DFT results

PtAu₂Sn₈ (space group C2/m) was studied in r²SCAN, where its resistivity–mean free path product along the worst axis equals 18.6 ×10⁻¹⁶ Ω m².
La₃Pt₆Zn₂ (space group Im3̄m) was studied in r²SCAN, where its La-site Vzz equals 16.0 ×10²¹ V/m², its electric field gradient asymmetry η at the lanthanum nucleus equals 0.00, its abs(CQ) for La equals 79.9 MHz, its position of the highest-frequency peak in the lanthanum NQR spectrum equals 17.1 MHz, its Zn-site Vzz equals 11.1 ×10²¹ V/m² and its electric field gradient asymmetry η at the zinc nucleus equals 0.00.
La on Ba's site in BaZrN2 (space group P4/nmm) was studied in HSE06, where its (+1/0) donor level above the valence band equals 2.07 eV and its (+1/0) donor level below the conduction band equals 0.00 eV.
Ca2ScHfAs4 (space group P2/m) was studied in r²SCAN, where its density of states at the Fermi level with spin-orbit coupling equals 0.28 per eV per atom.
Within r²SCAN, Mg₄HgTe₅ (space group R3m) (remark: without LO-TO splitting) is found to have a highest phonon wavenumber at q = 0 (without LO–TO splitting) of 278 1/cm.
Ru₂O₅ (space group C2/m) was studied in r²SCAN (remark: With all its spins parallel, the crystal lies 106 meV per spin above this order in r2SCAN, which is far less than in the model. So its spins don't follow the model, and none of these values can be relied on), where its mean Ru spin moment together with the spin it induces in its surroundings equals 1.86 Bohr magnetons.
Within r²SCAN, the neutral oxygen self-interstitial in SrMnTeO₆ (space group P312) (27-atom host supercell) is found to have a total magnetization of the cell of 9 Bohr magnetons and a largest local spin magnetic moment μ_spin of 2.646 Bohr magnetons.
CaSe(100) (Fm3̄m)/PbBrF(001) (P4/nmm) was studied in r²SCAN+rVV10, where its work per unit area to separate the interface into two free surfaces equals 0.570 J m⁻², its shortest nearest-neighbor distance across the interface equals 2.92 angstrom and its interface dipole equals -0.468 eV.
the beta-GaS (0001) surface (space group P6₃/mmc) was studied in r²SCAN+rVV10, where its surface electron affinity Eea calculated with a semilocal XC functional equals 4.01 eV and its surface ionization energy (IE) calculated with a semilocal XC functional equals 5.85 eV. In the lab, GaS (P63/mmc) shows a surface ionisation energy of 6.5 eV.
Within r²SCAN-L, CoSnGe (space group F-43m) is found to have a DOS near EF (about ±0.4 eV) of 0.637 states/eV per atom and a mixing enthalpy with respect to Fm3̄m CoSn₂ and Fm3̄m CoGe₂ of 43.82 meV/atom.
Recoil-free γ-ray resonance absorption by ruthenium-99 in Y₂MgRuC (space group P4/mmm) was studied in r²SCAN, where its Ru isomer shift δ (vs. Ru metal) equals -0.05 mm/s, its Ru quadrupole coupling constant equals -1.70 mm/s, its Ru-site Vzz equals -21.9 ×10²¹ V/m² and its electric field gradient asymmetry η at the ruthenium nucleus equals 0.00.
IrCuGa2 (space group Cmme) was studied in r²SCAN, where its optical reflectivity R at 450 nm equals 52 %, its optical reflectivity R at 550 nm equals 51 %, its optical reflectivity R at 633 nm equals 53 % and its optical reflectivity R at 650 nm equals 53 %.
Within r²SCAN, K₂SmF₅ (space group Pnma) is found to have a mean atomic volume of 16 Å3/atom. Measurements on K2SmF5 (Pna21) find a volume of 16.78 Å³/atom (diffraction).
crystalline Zr₃AlN₄ on an a-HfO₂ substrate was studied in r²SCAN with HSE06 band edges (remark: a learned potential made the glass; doubtful), where its φBp equals 2.949 eV.
Al₄NAs₂P (space group P3m1) was studied in GFN1-xTB (tight binding), where its Hill-averaged shear modulus GH equals 27.04 GPa, its isotropic Young's modulus in the Voigt–Reuss–Hill (VRH) scheme equals 72.12 GPa, its elastic stiffness constant C11 equals 114.8 GPa, its elastic stiffness constant C12 equals 58.46 GPa, its elastic stiffness constant C13 equals 43.11 GPa and its elastic stiffness constant C33 equals 131.5 GPa.
Ce2NiCrS5 (space group Cmc21) was studied in r²SCAN, where its shortest Ni–S bond length equals 2.22 angstrom, its shortest Cr–S bond length equals 2.44 angstrom and its shortest Ce–S bond length equals 2.85 angstrom.
Mg₆Pt₅Ag (space group P2/m) was studied in r²SCAN, where its free-carrier plasma energy without interband screening equals 6.07 eV, its minimum Drude plasma frequency over polarization directions equals 5.26 eV, its lowest plasmon energy ħω_pl equals 15.65 eV, its LSPR quality factor −ε′/ε″ (λ = 633 nm) equals 0.68, its solar energy absorption of an opaque layer equals 29 % and its visible light transmittance of a 10 nm film equals 27 %.
orthoferrite SmFeO₃ (space group Pnma) was studied in r²SCAN+U, where its mean on-site force constant Φii of Sm equals 212 N/m, its mean on-site force constant Φii of Fe equals 251 N/m and its mean on-site force constant Φii of O equals 173 N/m.
Within HSE06, Cs₂CaHg₂Se₄ (space group C2/m) is found to have a theoretical band gap Eg of 1.9 eV.
CsDy(SeO₄)₂ (space group P3̄) was studied in r²SCAN, where its heat of formation equals -1.7 eV atom⁻¹.
Aluminum at an interstitial site in Sc₂O₃ glass was studied in HSE06 (remark: this method missed its lab check; a learned potential made the glass), where its site-to-site standard deviation of the vertical transition level (+1 → +2) relative to the valence band maximum equals 0.30 eV.
Within BEEF-vdW, Ta₂MoSi (space group P4₂/mmc) (remark: doubtful: it includes the strain energy of another functional's geometry) is found to have a heat of formation of -0.3 eV atom⁻¹.
Pb7STe6 (space group R-3m) was studied in r²SCAN+rVV10+SOC (remark: doubtful: the gap is so narrow that the bands may be crossed or inverted), where its theoretical band gap Eg equals 0.1 eV.
A complex of substitutional magnesium on the silicon site and the silicon vacancy in 4H-SiC (space group P6₃mc) was studied in HSE06 (remark: Mg_Si–v_Si(-1) can rearrange into a lower defect; the host may rearrange around Mg_Si–v_Si(-1); Mg_Si–v_Si(-2) can rearrange into a lower defect; Mg_Si–v_Si can rearrange into a lower defect), where its (-1/-2) double acceptor level above the valence band equals 1.71 eV and its (-1/-2) double acceptor level below the conduction band equals 1.43 eV.